Calculated properties

[r2SCAN] amorphous La30Zr27Ta25Al18 oxide (remark: a learned potential made the glass): static relative permittivity = 20.619
[r2SCAN] cubic PbIrNaH6 in F-43m: energy above the convex hull = 0.0 meV atom⁻¹, cohesive energy = 3.00 eV/atom, volumetric mass density = 6.94 g cm⁻³, formation energy per atom including spin-orbit coupling = -0.186 eV/atom
[r2SCAN] trigonal Al8HfSc3 in P3m1: L* = 81, CIELAB a* = 0.00, b* (CIELAB color) = 2, chroma C* = 2
[MACE-MPA-0 (machine-learned potential)] tetragonal NiCu2Mo in P4/mmm (remark: doubtful: it relaxed to a cell whose proportions differ from the given one's by over 8%): B0 = 156 GPa
[r2SCAN] cubic V8C7 in P4_332: V 3d electron count per atom (filled states) = 3.8, DOS-weighted average of E − EF over occupied V 3d states = -3.49 eV, C 2p electron count per atom (filled states) = 3.3, DOS-weighted average of E − EF over occupied C 2p states = -4.68 eV
[r2SCAN+rVV10] Rb2LiPuCl6 in Fm-3m: atomic volume = 28.1 A^3/atom
[HSE06 with spin–orbit coupling] tetragonal NaHF2 in I4/mcm, electron transport: Seebeck coefficient (1e+18 cm⁻³ doping, 600 K) = -509 uV/K, Seebeck coefficient (1e+19 cm⁻³ doping, 600 K) = -313 uV/K, Seebeck coefficient (1e+20 cm⁻³ doping, 600 K) = -135 uV/K
[HSE06] diamond-cubic Ge, P_Ge–Bi_Ge center (remark: shallow levels aren't counted): q_max (most positive stable charge) = 2 e, lowest stable charge state = 0 e
[HSE06+D3(BJ)] orthorhombic C2H6Cl5TaTe in Cmc2_1, at 4 GPa: calculated lowest direct band-gap energy E_dir = 2.497 eV, mh* (harmonic average over directions) = 1.193 m_e
[HSE06] hexagonal TiBaAs2 in P6_3/mmc: calculated Eg = 0.00 eV
[r2SCAN] tetragonal Sn15Be16AgAs32 in P-4, (101) surface: surface formation energy = 0.82 J m-2
[HSE06] a-AlMgO (atomic ratio Al:Mg:O = 28.6:14.3:57.1), point defect Ag_i (remark: this method failed its lab check; a learned potential made the glass): standard deviation of the (+2/+1) charge transition level above the VBM across sites = 0.31 eV, standard deviation of the (+1/0) charge transition level above the VBM across sites = 0.59 eV, standard deviation of the (0/-1) charge transition level above the VBM across sites = 0.33 eV, standard deviation of the (+1/-1) charge transition level above the VBM across sites = 0.42 eV
[r2SCAN+U] tetragonal NiBiSbO6 in P4_2nm: energy above the convex hull = 17 meV atom⁻¹, volumetric mass density = 7.54 g cm⁻³, formation energy per atom including spin-orbit coupling = -1.279 eV/atom
[a learned potential] amorphous silicon aluminum oxide (Al/(Si+Al) = 0.47): specific mass = 2.468 g cm⁻³, number density n = 73.645 atoms/nm³, average cation CN = 4.135
[r2SCAN+rVV10] tetragonal VPtKS4 in P4_2/mnm: volumetric mass density = 3.86 g cm⁻³, energy relative to competing phases = 25 meV atom⁻¹, cohesive energy = 4.45 eV/atom
[r2SCAN] trigonal PtPdBiO6 in P-31c: formation energy from the elements = -0.74 eV/atom
[HSE06 with spin–orbit coupling] monoclinic Ge2TeS2 in Cc: intrinsic conductivity per unit relaxation time (σ/τ) along the best-conducting principal axis at T = 900 K = 0.00020 ×10¹⁸ per Ω m s, second-largest eigenvalue of the σ/τ tensor at zero doping and 900 K = 0.00011 ×10¹⁸ per Ω m s, σ3/τ (undoped, 900 K) = 3.7e-05 ×10¹⁸ per Ω m s
[r2SCAN] Rh4Zn3In in R-3m: In 5p electron count per atom (filled states) = 2.3, DOS-weighted average of E − EF over occupied In 5p states = -3.69 eV
[r2SCAN] monoclinic Gd2CuSe4O12 in P2_1/c: atomic volume = 14.7 A^3/atom; vs lab value: volume 14.70 Å³/atom (diffraction)
[r2SCAN+rVV10] CsCl-type TmSb, 121Sb Mössbauer spectrum: Sb Mössbauer isomer shift with respect to InSb = 0.39 mm/s, electric quadrupole interaction parameter eQV_zz for antimony = 0.00 mm/s
[r2SCAN with spin–orbit coupling] BaS3 in P-421m, electrons: maximum power factor per unit relaxation time (PF/τ) at room temperature = 8.2 ×10¹⁰ W/(m K² s), maximum power factor per unit relaxation time (PF/τ) at 600 K = 27 ×10¹⁰ W/(m K² s), maximum power factor per unit relaxation time (PF/τ) at 900 K = 46 ×10¹⁰ W/(m K² s)
[r2SCAN+rVV10] monoclinic RhBa6As2I3 in C2/m: n-type DOS effective mass = 2.3 m_e, CB effective density of states at room temperature = 8.8e+19 cm⁻³, energy separation between the two lowest conduction bands = 0.23 eV, mh* = 9.2 m_e, density of states effective mass of holes = 14 m_e, Nv at room temperature = 1.3e+21 cm⁻³
[PBE0] c-In2O3, Zr_In–C_O center (remark: C_O–Zr_In(+2) has rearranged away from the named sites): (+2/0) defect level above the top of the valence band = 2.87 eV
[PBEsol+DMFT at 600 K] trigonal Ir2ScO6 in P-31m: spectral weight on magnetic ions normalised to the total at the poorer edge of the DMFT energy gap, assigned 0 if there is no gap or a broad band sets it = 0.00 %
[r2SCAN] B2 BeCo (remark: the magnetic order is undecided): largest site-resolved magnetic moment = 0.51 Bohr magnetons, magnetization = 0.31 T, magnitude of the spin polarisation P at the Fermi energy = 64 %, E(lowest non-FM order) − E(FM) = 3 meV per magnetic atom
[r2SCAN+rVV10 with HSE06 band edges] triclinic SrSbS2F in P-1, point defect S_F, Wyckoff site 2i, x = 0.0, y = 0.25, z = 1.0 (remark: further charges may be stable): ZPL (h⁺ capture at q = -1) = 1.38 eV, relaxation energy for hole capture in charge state -1 = 0.43 eV, average phonon energy ⟨ħω⟩ for hole trapping at a defect of charge -1 = 26 meV, HR factor S, lower limit (h⁺ capture, charge state -1) = 16.9, classical NMP hole-capture barrier (initial charge state -1) = 0.52 eV, peak photon energy emitted if hole capture by the -1 charge state is radiative = 0.95 eV
[r2SCAN+rVV10] R-3 CaSnF6(01-12) on F-43m InSb(110): work of separation = 0.27 J m-2, minimum distance across the interface d_min = 2.25 Å, interface dipole potential = 0.14 eV
[r2SCAN] monoclinic LaBa5O6 in C2/m, (131) surface, top layer O, then Ba5LaO4: half the trace of the surface stress tensor (tensile positive) = 1.7 N/m
[PBEsol] monoclinic ZrHf3O8 in Pm: atomic volume = 9.8 A^3/atom
[r2SCAN+rVV10] film of MoSi2(001) [I4/mmm] on Cu2ZnSnSe4(100) [I-4]: minimum distance across the interface d_min = 2.30 Å, interface dipole potential = -0.05 eV
[r2SCAN] triclinic NbY3O7 in P-1, (-112) surface, top layer O, then O and O: surface formation energy = 0.87 J m-2
[r2SCAN] Ag2HgGeSeS3 in Cm: K = 51.7 GPa